With r²SCAN, we obtain for AgBiBr$_6$Li$_2$ (C2) a high-frequency dielectric constant of 4.41.

Calculations on 3R-AgO$_2$Sc with DD-r2SCANH with spin-orbit coupling yield an E$_g$^dir − E$_g$ (DD-r2SCANH) of 0.64 eV.

With r²SCAN, we obtain for Hf$_2$Li (I4/mmm) a Debye temperature from elastic constants of 210.4 K.

When Y (P63/mmc) is measured, a = 3.65, c = 5.741 Å (hcp, 298 K) and the density is 4.478 g/cm³ (hcp, 298 K). With GGA-PBEsol, we obtain for hcp Y a lattice parameter along the a axis of 3.598 angstrom, a lattice parameter c of 5.562 angstrom, a density of 4.736 g/cm^3 and an average nearest-neighbor distance of 3.471 angstrom.

With GGA-PBE, we obtain for KNi$_2$S$_3$ (R-3m) a net magnetic moment μ of 0.00 Bohr magnetons per atom.

Calculations on O$_4$OsSn$_3$W (R3m) with r2SCAN+rVV10 yield a ¹¹⁹Sn quadrupole splitting of 5.57 mm/s.

Calculations on AlMg$_2$Ru$_2$ (I4/mmm) (wavelength: 633, thickness: 10) with GGA-PBEsol yield a lowest plasma energy E$_p$ over electric-field directions of 3.10 eV, a principal plasma energy ratio ħω_p,mid/ħω_p,max of 1 and a ⟨ε$_2$^inter⟩ (λ = 800–2500 nm) of 26.6.

As measured, unstrained BP (F-43m) has a volume of 11.68 Å³/atom (diffraction). Calculations on zinc-blende BP (F-43m) (+2.4% uniaxial strain along [001]) with PBE+D3(BJ) yield a mean atomic volume of 11.5 Å³/atom.

Calculations on Br$_3$CdTl (Pnma) with r2SCAN+rVV10 yield an E$_{form}$ of -1.03 eV per atom.

With SevenNet-l3i5 (machine-learned potential), we obtain for CN$_3$NbTi$_3$ (P4mm) a VRH shear modulus G of 147.7 GPa, an E$_{Hill}$ of 379.5 GPa, a C$_{11}$ of 468.5 GPa, a C$_{12}$ of 228.6 GPa, a C$_{13}$ of 168.7 GPa and a C$_{33}$ of 579.7 GPa.

In experiments on MgGeO3 (Pbca), the optical gap is 5.68 eV (polycrystal, 295 K, diffuse reflectance). Calculations on ilmenite-type MgGeO3 (R-3) with DD-r2SCANH with spin-orbit coupling yield a calculated bandgap energy of 7.60 eV.

With MACE-MPA-0 (machine-learned potential), we obtain for AsBGaSb (R3m) a C$_{44}$ of 32.21 GPa, a Poisson's ratio (Voigt–Reuss–Hill average) of 0.285, an empirically predicted hardness H$_V$ of 5.460 GPa, a polycrystalline longitudinal elastic wave velocity v$_l$ of 4.679 km s⁻¹, a polycrystalline transverse sound velocity of 2.567 km s⁻¹ and a Debye temperature from elastic constants of 309.0 K.

Calculations on O$_6$ScTa$_3$ (P6$_3$22) with r²SCAN (remark: without LO-TO splitting) yield an ω$_{max}$(Γ) of 682 1/cm.

With AM05, we obtain for the (100) face of epsilon-Ag$_3$Sn (7.2 Å thick layer) a mean density of states in a window of roughly ±0.2 eV centred on E$_F$ of 0.293 states/eV per atom.

When bulk S3Sb2 (Pnma) is measured, the smallest direct gap is 1.72 eV (single crystal, direct, optical absorption). Calculations on a nanosheet of S$_3$Sb$_2$ (C2/m) (2L) with HSE03 yield a calculated minimum direct band gap of 1.502 eV.

Calculations on NbCoB (I4/mmm) with r²SCAN yield an E$_{form}$ of -0.45 eV per atom.

With GGA-PBEsol, we obtain for CHfNZr (P3m1) a mean density of states in a window of roughly ±0.2 eV centred on E$_F$ of 0.316 states/eV per atom, a mean magnitude of the group velocity on the Fermi surface of 5.115 10⁵ m/s, a VRH shear modulus G of 155.6 GPa, an E$_{Hill}$ of 386.4 GPa, a C$_{11}$ of 479.0 GPa and a C$_{12}$ of 153.9 GPa.

Calculations on AgCa (Cmcm) with PBEsol with the coupling to phonons yield a Sommerfeld constant γ of 4.10 mJ/(mol K²).

With r2SCAN+U, we obtain for MnMo2O4 (I41/amd) a maximum local magnetic moment of 4.09 Bohr magnetons, a magnetization of 0.00 T and a ferromagnetic stabilization energy relative to the lowest competing magnetic order of -134.7 meV per magnetic atom.

With r2SCAN+rVV10, we obtain for PSeTh (P4/nmm) a mean atomic volume of 23.2 Å³/atom.

Calculations on Fe$_2$GeRh (F-43m) with GGA-PBE yield a density of 9.26 g/cm^3, an E$_{hull}$ (compound itself excluded from the hull) of 70 meV atom⁻¹, a cohesive energy (E$_{coh}$) of 5.02 eV per atom and a DOS(E$_F$) of 0.41 per eV per atom.

With revPBE, we obtain for CuInNi (I4mm) a calculated bandgap energy of 0.00 eV.

Calculations on Mg2NiRu3Sn2 (F-43m) with r²SCAN yield an E$_{form}$ of -0.19 eV per atom.

Calculations on WMoNi2P4 (P-6m2) with r²SCAN yield a calculated bandgap energy of 0.00 eV.